Ca₃InP₃ in Pnma, orthorhombic, for T = 600 K by r2SCAN → median mean free path of heat-carrying phonons 12 nm, median speed of heat-carrying phonons 2.6 km s⁻¹, median relaxation time of heat-carrying phonons 4.0 ps
Pb₂In₂O₅ in P4/mmm, tetragonal, with the lattice vectors of Ba₂In₂O₅ by HSE06 → lowest zone-centre optic mode frequency (negative when imaginary) -160.4 cm⁻¹
CaAgGe₂ in Pnma, orthorhombic by r2SCAN → mean atoms-in-molecules (AIM) charge on Ca 1.42 e, mean atoms-in-molecules (AIM) charge on Ag -0.25 e, mean atoms-in-molecules (AIM) charge on Ge -0.58 e
HfFeP (210) surface in Pnma, orthorhombic, spin polarization neglected by PBEsol → electron work function 4.13 eV
CaH₂CdO₂Cl₂ in P3m1, trigonal by r2SCAN (remark: without LO-TO splitting) → maximum zone-center phonon frequency (no LO-TO splitting) 3755 cm⁻¹
C₆H₃₈B₂MgN₁₈ in R-3, rhombohedral by r2SCAN+rVV10 → energy above the convex hull 128 meV per atom, cohesion energy 3.92 eV atom⁻¹, ρ_calc 1.28 g cm⁻³
Ba₃Sn₂MoO₉ in C2/m, monoclinic by r2SCAN+U → maximum spin moment within an atomic sphere 1.11 μ_B
zinc-blende GaP in F-43m, Cd on Ga's site next to N on P's site by r2SCAN → E_bind (Cd_Ga⁻¹ + N_P⁰ → (Cd_Ga-N_P)⁻¹, positive if bound) 0.47 eV
CaSn2S5 in Pmmn by r2SCAN+rVV10 (remark: without LO-TO splitting) → maximum zone-center phonon frequency (no LO-TO splitting) 407 cm⁻¹
Li4NCl in R-3m by r2SCAN → NN Li–N separation 1.90 Å, NN Li–Cl separation 2.51 Å
V₃W₃Ge₂ in R32, rhombohedral by r2SCAN → single-crystal elastic constant C11 418 GPa, single-crystal elastic constant C12 150 GPa, single-crystal elastic constant C13 164 GPa, single-crystal elastic constant C33 403 GPa, single-crystal elastic constant C44 152 GPa, single-crystal elastic constant C14 26.5 GPa
Mg₆GeO₈ in Fm-3m, cubic, under 6 GPa by HSE06 → calculated electronic band gap 6.47 eV
φ-AgIn₂, Na substitutional on In (Na_In), 1 of 16 replaced by r2SCAN (remark: doubtful: the k-mesh, or the interpolation on it, may be too coarse) → cell parameter a 6.875 Å, lattice parameter c 5.721 Å
KBr(100)/BaHI(001) heterojunction by r2SCAN+rVV10 with HSE06 band edges → valence band step from BaHI to KBr -1.54 eV, conduction band step from BaHI to KBr 0.478 eV
In₂Ga₂SbAs₃ in P3m1, trigonal by LDA → atomic volume 26.3 Å3/atom
RhGa3 in P42/mnm, holes by r2SCAN with spin–orbit coupling (remark: The undoped crystal's own electrons and holes change the coefficient by 10 μV/K or more up to 10²¹ per cm³ at 300 K, up to 10²¹ at 600 K and up to 10²¹ at 900 K, and the second set's often at heavier doping and lower temperature too. Those values, of which some even have their sign reversed, hang on the overlap, and on giving electrons and holes the same relaxation time. HSE06 gives these bands no gap) → Seebeck coefficient at 600 K and a carrier concentration of 1e+18 cm⁻³ -1 uV/K, Seebeck coefficient at 600 K and a carrier concentration of 1e+19 cm⁻³ -1 uV/K, Seebeck coefficient at 600 K and a carrier concentration of 1e+20 cm⁻³ 2 uV/K, Seebeck coefficient at 600 K and a carrier concentration of 1e+21 cm⁻³ 17 uV/K
Ca₂BN₂F in Pnma, orthorhombic, Ni substitutional on B (Ni_B), 1 of 8 replaced by r2SCAN+rVV10 → total magnetization of the cell 1 μ_B, largest atomic spin magnetic moment 0.581 μ_B
Zr₆TiBi₂ (10-10) surface in P-62m, hexagonal, top layer Zr, then Bi by r2SCAN → directionally averaged tensile surface stress 0.8 N/m
ordered NiGe₀.₅Si₀.₅ in Pmn2₁, orthorhombic by PET-OMat-S (machine-learned potential) → formation energy from the elements -0.38 eV atom⁻¹
BiCu3S3 in P212121 by r2SCAN+rVV10 → atomisation energy per atom 3.74 eV atom⁻¹
Ag₂CdSiS₃Te in Cm, monoclinic by vdW-DF-cx → directional harmonic mean hole mass ⟨1/m_h*⟩⁻¹ 0.798 m0
CoGaGe in P4/nmm, tetragonal by r2SCAN → unscreened Drude ħω_p 4.11 eV, minimum unscreened plasma energy over polarizations 2.87 eV, lowest volume plasmon energy E_p 17.98 eV, solar absorptance of an opaque sample 53 %, visible transmittance T_vis at a film thickness of 10 nm 29 %, width of the photon-energy range with hyperbolic dispersion 0.00 eV
Ta₂NbAu₂ in I4/mmm, tetragonal by r2SCAN → resistivity × MFP, worst axis 18.8 ×10⁻¹⁶ Ω m²
Pd₂NiSi₆ in P-3m1, trigonal by PBEsol (remark: without LO-TO splitting) → maximum zone-center phonon frequency (no LO-TO splitting) 340 cm⁻¹
pyrite-type ZnS₂, holes by r2SCAN with spin–orbit coupling → Seebeck coefficient at 600 K and a carrier concentration of 1e+18 cm⁻³ 637 uV/K, Seebeck coefficient at 600 K and a carrier concentration of 1e+19 cm⁻³ 439 uV/K, Seebeck coefficient at 600 K and a carrier concentration of 1e+20 cm⁻³ 246 uV/K, Seebeck coefficient at 600 K and a carrier concentration of 1e+21 cm⁻³ 87 uV/K
PdFeOTe in Pmmn, orthorhombic, collinear uudd ordering by PBEsol+SOC → net magnetization 0.00 Bohr magnetons per atom
YF₃ in P6₃/m, hexagonal by r2SCAN → static ε_r 7.2; vs experimental value: YF3 (Pnma): static permittivity 8.573 (along a, 295 K, polarized infrared reflectance)
Ba2PdO2F2 in I4/mmm by PBEsol → formation energy from the elements -2.53 eV atom⁻¹
AgMnSe₂ in R3m, rhombohedral by r2SCAN → vibrational Helmholtz energy A_vib at 50 K 21 meV per atom, vibrational Helmholtz energy A_vib at 100 K 13 meV per atom, vibrational Helmholtz energy A_vib at 200 K -16 meV per atom, vibrational Helmholtz energy A_vib at 298 K -57 meV per atom, vibrational Helmholtz energy A_vib at 600 K -224 meV per atom, vibrational Helmholtz energy A_vib at 1000 K -507 meV per atom
ScFe₂Si₂ (100) surface in Pbcm, orthorhombic, top layer Si, then Fe by r2SCAN → Fe magnetic moment (topmost sites, within atomic spheres) 2.50 μ_B
MgCdSeS in P3m1, trigonal by HSEsol → calculated electronic band gap 2.35 eV
Ni₄GaGe in Pmc2₁, orthorhombic by r2SCAN+rVV10 → ρ_calc 9.22 g cm⁻³, energy relative to the most stable decomposition products -3 meV per atom, cohesion energy 4.78 eV atom⁻¹, Fermi-level density of states 0.36 per eV per atom